Ca3Au8Sn (R3m) | DFT (r2SCAN) | reflectance at 450 nm: 54 % | reflectance at 550 nm: 55 % | reflectance at 633 nm: 65 % | reflectance at 650 nm: 66 %
Sc₃AsSe₂ (C2/m) | DFT (r2SCAN) | 3d orbital population per Sc atom (occupied states): 1.9 | occupied Sc 3d band centre relative to E_F: -3.28 eV | 4s orbital population per As atom (occupied states): 1.6 | occupied As 4s band centre relative to E_F: -11.86 eV | 4p orbital population per As atom (occupied states): 4.1 | occupied As 4p band centre relative to E_F: -3.66 eV
AuZrY (P2₁/m) | DFT (r2SCAN) | ω_p: 3.02 eV | root mean square (RMS) electron velocity on the Fermi surface: 3.20 ×10⁵ m/s | ρ_0λ product: 19.1 ×10⁻¹⁶ Ω m² | lowest free-carrier plasma energy: 1.70 eV | largest intraband plasma frequency: 3.67 eV | ρλ product along the best axis: 12.5 ×10⁻¹⁶ Ω m²
Al₃IrBa (Pm3̄m) | DFT (r2SCAN) | 5p orbital population per Ba atom (occupied states): 5.9 | occupied Ba 5p band centre relative to E_F: -14.16 eV | 5d orbital population per Ir atom (occupied states): 8.3 | occupied Ir 5d band centre relative to E_F: -4.49 eV | 3p orbital population per Al atom (occupied states): 2.2 | occupied Al 3p band centre relative to E_F: -3.61 eV
Cd4MgZnSe5Te (Cm) | N12 | mean atomic volume: 28 Å3/atom
LaPO (Cmcm) | DFT (r2SCAN) | oxygen electric field gradient (V_zz): 0.81 ×10²¹ V/m² | O-site field-gradient asymmetry parameter: 0.25 | absolute value of the nuclear quadrupole coupling constant of oxygen: 0.502 MHz | maximum oxygen nuclear quadrupole resonance (NQR) frequency: 0.149 MHz
BaAg2SnSe2S2 (C2), at 300 K | r2SCAN+rVV10 | 50% thermal conductivity accumulation frequency at 100 nm grain size: 29 1/cm | 90% thermal conductivity accumulation frequency at 100 nm grain size: 115 1/cm
Sn₃Mg₂Sc (Cmmm) | DFT (r2SCAN) | scandium electric field gradient (V_zz): 0.25 ×10²¹ V/m² | Sc-site field-gradient asymmetry parameter: 0.27 | absolute value of the nuclear quadrupole coupling constant of scandium: 1.31 MHz | maximum scandium nuclear quadrupole resonance (NQR) frequency: 0.278 MHz | magnesium electric field gradient (V_zz): -0.34 ×10²¹ V/m² | Mg-site field-gradient asymmetry parameter: 0.15
CuZr₃Y₃Te₂(112̄0) surface (P6̄2m), top layer Zr, then 2 Y and CuTe₂ and, on the other side, top layer Y, then 2 Zr | DFT (r2SCAN) | avg. surface energy γ_s: 1.07 J m-2 | directionally averaged mean tensile surface stress f: 0.3 N/m
Si₂BAs (I4̄2d), neutral silicon monovacancy, Si-rich growth conditions | DFT (r2SCAN) | Δμ_tot: 0.0 μ_B
RuSn2 (I4/mcm) | DFT (r2SCAN) | pressure shift rate of the highest-frequency vibrational mode: 4.3 cm-1/GPa | mode Grüneisen parameter of the highest-frequency phonon: 2.49 | lowest mode gamma of vibrations at 50 cm-1 or higher: 1.4 | K_0: 133 GPa
Pt2CuAl (P4/mmm) | mBEEF | E_f: -0.8 eV atom⁻¹
VYSr₂O₆ (C2/m) | r2SCAN shifted to the HSE06 gap | static refractive index n(0): 2.22 | ε_inf: 4.91 | n(589 nm): 2.34 | long-wavelength refractive-index anisotropy: 0.017 | birefringence at 589 nm: 0.021 | Abbe no.: 11
MnVI6 (C2/m) | r2SCAN+U+rVV10 | average net Bader charge per Mn atom: 1.20 e | average net Bader charge per V atom: 1.42 e | average net Bader charge per I atom: -0.44 e
NdBi2O4I (P4/mmm), Co on Nd's site | hybrid DFT (HSE06) (remark: 4f levels left out) | charge-state transition level (0/−) referenced to the VBM: 0.33 eV | charge-state transition level (0/−) under the CBM: 1.72 eV
Ru₃Sr₂O₁₀ (P1̄) | DFT (r2SCAN) (remark: has imaginary modes) | softest phonon mode frequency (negative if unstable): -89 1/cm
Y₆GeTe₂S₃ (C2/m) | DFT (r2SCAN) | stiffness coefficient c11: 129 GPa | stiffness coefficient c12: 39.1 GPa | stiffness coefficient c13: 57.2 GPa | stiffness coefficient c22: 130 GPa | stiffness coefficient c23: 55.8 GPa | stiffness coefficient c33: 127 GPa
In₂BaSi₃O₁₀ (P2₁/m) | hybrid DFT (HSE06) | calculated bandgap: 4.9 eV
Ge2SnClF7 (Cm) | vdW-DF-cx | mean atomic volume: 17 Å3/atom
alpha-pentalithium aluminate, hydrogen interstitial | DD-RSH-CAM | charge-state transition level (+/−) referenced to the VBM: 5.99 eV | charge-state transition level (+/−) under the CBM: 3.13 eV
AgAsS (Pnma) | HSE06 + SOC | intrinsic Seebeck coefficient at 600 K: -102 μV/K | intrinsic Seebeck coefficient at 900 K: -108 μV/K
CaPb2I6 (R-3m) | r2SCAN+rVV10 | energy above hull (E_hull): 2 meV per atom | atomization energy per atom: 3.01 eV atom⁻¹ | crystallographic density D_x: 5.37 g/cm³ | formation energy per atom including spin-orbit coupling: -1.039 eV atom⁻¹
PdRb₂H₂ (I4/mmm) | LDA (VWN) | calculated bandgap: 1.0 eV
CdCl2-type cobalt chloride | PBE+D3 (remark: D3 may have made this false) | mean atomic volume: 20 Å3/atom; vs observed: volume 21.09 Å³/atom (diffraction)